How well do first-principles methods describe β-GaS (P63/mmc)?

### C33
| source | value | notes |
|---|---|---|
| optB86b-vdW | 37.2 GPa | calculated |
| OFR2 | 16.5 GPa | calculated |
| PBE+D3 | 38.9 GPa | calculated |
| r2SCAN+D4 | 35.3 GPa | calculated |
| r²SCAN | 13.3 GPa | calculated |
| optB88-vdW | 37.8 GPa | calculated |
| rev-vdW-DF2 | 35.9 GPa | calculated |
| HSEsol | 10.1 GPa | calculated |
| BEEF-vdW | 26.5 GPa | calculated |
| r2SCAN+rVV10 | 36.9 GPa | calculated |
| r2SCAN+D3 | 37 GPa | calculated |
| PBE0 | 2.1 GPa | calculated |
| GGA-PBEsol | 10.9 GPa | calculated |
| LDA | 36.8 GPa | calculated |
| experiment | 36 GPa | 295 K, ultrasound |

### C13
| source | value | notes |
|---|---|---|
| r2SCAN+rVV10 | 10.2 GPa | calculated |
| OFR2 | 6 GPa | calculated |
| vdW-DF2 | 8.1 GPa | calculated |
| r2SCAN+D4 | 9.5 GPa | calculated |
| rVV10 | 12.1 GPa | calculated |
| rev-vdW-DF2 | 9.7 GPa | calculated |
| optB86b-vdW | 10.3 GPa | calculated |
| GGA-PBEsol | 3.7 GPa | calculated |
| PBE0 | 0.8 GPa | calculated |
| PBE+D3 | 9.7 GPa | calculated |
| optB88-vdW | 10.4 GPa | calculated |
| r²SCAN | 4.9 GPa | calculated |
| HSEsol | 3.5 GPa | calculated |
| LDA | 10.6 GPa | calculated |
| experiment | 15 GPa | β, single crystal, Brillouin scattering |
| experiment | 14.3 GPa | single crystal |

### Lattice constant a
| source | value | notes |
|---|---|---|
| PBE0 | 3.596 Å | calculated |
| LDA | 3.536 Å | calculated |
| HSE06 | 3.599 Å | calculated |
| vdW-DF3-opt2 | 3.604 Å | calculated |
| r²SCAN | 3.594 Å | calculated |
| GGA-PBE | 3.63 Å | calculated |
| r2SCAN+D3(BJ) | 3.577 Å | calculated |
| revPBE+D3 | 3.578 Å | calculated |
| GGA-PBEsol | 3.568 Å | calculated |
| PBE+D3(BJ) | 3.591 Å | calculated |
| optB88-vdW | 3.63 Å | calculated |
| BEEF-vdW | 3.658 Å | calculated |
| vdW-DF-cx | 3.583 Å | calculated |
| r2SCAN0 | 3.582 Å | calculated |
| experiment | 3.586 Å | GaS type |
| experiment | 3.585 Å | hP8 |
| experiment | 3.57 Å | hexagonal |
| experiment | 3.587 Å | quoted experimental value |

### Density
| source | value | notes |
|---|---|---|
| r2SCAN+D4 | 3.92 g/cm³ | calculated |
| r2SCAN+rVV10 | 3.91 g/cm³ | calculated |
| r²SCAN | 3.75 g/cm³ | calculated |
| r2SCAN+D3(BJ) | 3.933 g/cm³ | calculated |
| PBE+D3(BJ) | 3.92 g/cm³ | calculated |
| vdW-DF-cx | 3.91 g/cm³ | calculated |
| HSE06 | 3.49 g/cm³ | calculated |
| rVV10 | 3.77 g/cm³ | calculated |
| HSE06+D3 | 3.854 g/cm³ | calculated |
| rev-vdW-DF2 | 3.85 g/cm³ | calculated |
| vdW-DF3-opt2 | 3.88 g/cm³ | calculated |
| optB86b-vdW | 3.86 g/cm³ | calculated |
| GGA-PBE | 3.33 g/cm³ | calculated |
| experiment | 3.75 g/cm³ | hexagonal |
| experiment | 3.86 g/cm³ | 298 K |

### C66
| source | value | notes |
|---|---|---|
| rev-vdW-DF2 | 40.6 GPa | calculated |
| r2SCAN+D3 | 45.8 GPa | calculated |
| LDA | 45.2 GPa | calculated |
| r2SCANh | 45 GPa | calculated |
| PBE+D3 | 41.4 GPa | calculated |
| HSEsol | 45.2 GPa | calculated |
| GGA-PBEsol | 41.5 GPa | calculated |
| rVV10 | 38.8 GPa | calculated |
| r²SCAN | 44 GPa | calculated |
| vdW-DF2 | 33.5 GPa | calculated |
| optB86b-vdW | 40.8 GPa | calculated |
| PBE0 | 41.1 GPa | calculated |
| LAK | 46.7 GPa | calculated |
| HSE06+D3 | 46.6 GPa | calculated |
| experiment | 44.3 GPa | Brillouin scattering by Polian et al. |

### Heat capacity at 300 K
| source | value | notes |
|---|---|---|
| r2SCAN+rVV10 | 44.8 J/(K mol GaS) | calculated |
| experiment | 10.998 cal/(mol K) | heat capacity, 298 K |
| experiment | 46 J/(mol K) | heat capacity, 298.15 K |

### C44
| source | value | notes |
|---|---|---|
| PBE0 | 0.9 GPa | calculated |
| vdW-DF3-opt2 | 10.9 GPa | calculated |
| LDA | 9.8 GPa | calculated |
| optB88-vdW | 9.9 GPa | calculated |
| GGA-PBEsol | 3.9 GPa | calculated |
| r²SCAN | 5.2 GPa | calculated |
| rev-vdW-DF2 | 9.42 GPa | calculated |
| MS2 | 1.7 GPa | calculated |
| r2SCAN+D3 | 9.7 GPa | calculated |
| PBE+D3(BJ) | 9.95 GPa | calculated |
| LAK | 6.4 GPa | calculated |
| BEEF-vdW | 3.5 GPa | calculated |
| HSE06+D3 | 12.1 GPa | calculated |
| rVV10 | 10 GPa | calculated |
| experiment | 9.96 GPa | - |
| experiment | 8 GPa | 295 K, ultrasound |
| experiment | 8.1 GPa | β, single crystal, Brillouin scattering |

### Lattice constant c
| source | value | notes |
|---|---|---|
| optB88-vdW | 15.61 Å | calculated |
| PBE+D3(BJ) | 15.45 Å | calculated |
| optB86b-vdW | 15.57 Å | calculated |
| r²SCAN | 16.13 Å | calculated |
| HSE06+D3 | 15.8 Å | calculated |
| GGA-PBEsol | 16.03 Å | calculated |
| rVV10 | 15.53 Å | calculated |
| PBE+D3 | 15.45 Å | calculated |
| rev-vdW-DF2 | 15.53 Å | calculated |
| OFR2 | 15.9 Å | calculated |
| HSE06 | 17.08 Å | calculated |
| LDA | 15.24 Å | calculated |
| GGA-PBE | 17.61 Å | calculated |
| PBE0 | 17.32 Å | calculated |
| experiment | 15.504 Å | 2H hexagonal (beta), X-ray diffraction |
| experiment | 15.492 Å | quoted experimental value |
| experiment | 15.4 Å | hexagonal |

### Static dielectric constant
| source | value | notes |
|---|---|---|
| PBE+D3(BJ) | 8.885 | calculated |
| HSE06+D3 | 8.04 | calculated |
| PBE0 | 6.84 | calculated |
| r²SCAN | 7.7 | calculated |
| r2SCANh | 7.44 | calculated |
| LDA | 8.89 | calculated |
| r2SCAN0 | 7.2 | calculated |
| GGA-PBE | 7.4 | calculated |
| HSE06 | 6.94 | calculated |
| r2SCAN+rVV10 | 8.03 | calculated |
| GGA-PBEsol | 8.32 | calculated |
| HSEsol | 7.48 | calculated |
| r2SCAN and r2SCAN+rVV10 | 8.03 | calculated |
| r2SCAN+D4 | 7.98 | calculated |
| experiment | 8.63 | average over crystal directions |

### Volume
| source | value | notes |
|---|---|---|
| optB86b-vdW | 21.88 Å³/atom | calculated |
| LDA | 20.67 Å³/atom | calculated |
| GGA-PBEsol | 22.09 Å³/atom | calculated |
| r²SCAN | 22.56 Å³/atom | calculated |
| r2SCAN-L | 22.95 Å³/atom | calculated |
| PBE0 | 24.25 Å³/atom | calculated |
| SevenNet-l3i5+D3(BJ) (machine-learned potential) | 21.49 Å³/atom | calculated |
| HSE06+D3(BJ) | 20.79 Å³/atom | calculated |
| HSE06 | 24.24 Å³/atom | calculated |
| r2SCANh | 22.48 Å³/atom | calculated |
| vdW-DF-C09 | 21.56 Å³/atom | calculated |
| sX-LDA | 21.18 Å³/atom | calculated |
| PBE+D3 | 21.94 Å³/atom | calculated |
| r2SCAN0 | 22.4 Å³/atom | calculated |
| experiment | 21.57 Å³/atom | diffraction |